Computed values

At the PET-OMAD-S (machine-learned potential) level, LaAgSb₂ (P4/nmm, tetragonal) shows a lowest Γ-point phonon frequency excluding acoustic modes (imaginary reported as negative) of 47.86 1/cm, a mean linear expansion coefficient α at room temperature of 15.34 ×10⁻⁶ K⁻¹, an average Grüneisen parameter at room temperature of 1.898, a C_p at room temperature of 100.44 J/(mol K) and a S at 298.15 K of 186.28 J/(mol K). When it is measured, the linear thermal expansion coefficient is 15 10⁻⁶/K (single crystal, 300 K, capacitive dilatometry of Bud'ko et al.).